First-principles data

r2SCAN predicts that epsilon-V₄Ag₂O₁₁ has a bulk modulus B_0 of 90 GPa.
PBEsol predicts that GaAu₂PtSc₄ (R3̄m, #166) has a bulk modulus B_0 of 115 GPa.
r2SCAN predicts that Zr3TaC2N2 (R-3m) has a bulk modulus B_0 of 271 GPa.
When FeSmO3 (Pnma) is measured, the bulk modulus is 183 GPa (orthorhombic perovskite, powder, synchrotron XRD in diamond anvil cell). r2SCAN+U predicts that orthoferrite FeSmO₃ (Pnma, #62) has a bulk modulus B_0 of 190 GPa.
r2SCAN gives Na4PuO4(OH)3·2H2O (P-1) a bulk modulus B_0 of 36 GPa.
r2SCAN+U predicts that CsVO2 (P212121) has a bulk modulus B_0 of 52 GPa.
r2SCAN predicts that AuCoMg₂N (P4/mmm, #123) has a bulk modulus B_0 of 118 GPa.
r2SCAN gives InRh₂SrGe (P4/nmm, #129) a bulk modulus B_0 of 109 GPa.
PET-OMat-S (machine-learned potential) gives Co4ZnGaN2 (P-6m2) a bulk modulus B_0 of 186 GPa.
PBEsol gives WScLu₅O₁₂ (P1, #1) a bulk modulus B_0 of 163 GPa.
r2SCAN predicts that Sc₄SiS₂ (Cmcm, #63) has a bulk modulus B_0 of 95 GPa.
r2SCAN predicts that LiRuGa2 (Fm-3m) has a bulk modulus B_0 of 132 GPa.
r2SCAN predicts that CoNb₄P (P4/mcc, #124) has a bulk modulus B_0 of 204 GPa.
r2SCAN predicts that LaYCu (I4mm) has a bulk modulus B_0 of 46 GPa.
PET-MAD-S 1.6 (machine-learned potential) gives Zn₂Hg₄Se₅Te (P3m1, #156) a bulk modulus B_0 of 48 GPa.
r2SCAN gives Ag₃Li₄ (Immm, #71) a bulk modulus B_0 of 39 GPa.
PBEsol predicts that GaKPH (P3m1, #156) has a bulk modulus B_0 of 39 GPa.
r2SCAN+rVV10 gives ZrBaAs (P4/nmm, #129) a bulk modulus B_0 of 27 GPa.
PBEsol predicts that Hf3TiC2N2 (P-6m2) has a bulk modulus B_0 of 254 GPa.
r2SCAN gives Zn₂Ni₂MgLa (P3̄m1, #164) a bulk modulus B_0 of 85 GPa.
r2SCAN+rVV10 gives BPS₄ (P222, #16) a bulk modulus B_0 of 21 GPa.
r2SCAN gives Ga₄AuPtY₂ (Amm2, #38) a bulk modulus B_0 of 112 GPa.
PET-OMat-S (machine-learned potential) gives BAl₄As₄Sb (I4̄m2, #119) a bulk modulus B_0 of 69 GPa.
r2SCAN gives Cr₂YB₆ (Immm, #71) a bulk modulus B_0 of 205 GPa.